Simulation summary

Compound	expt.	Functional	Spin magnetic moment μS on the iridium atom [μ_B]
α-sodium iridate	ordered moment = 0.22 μB (for Ir, at a low temperature, by neutron diffraction, on a single crystal)	vdW-DF3-opt2	0.45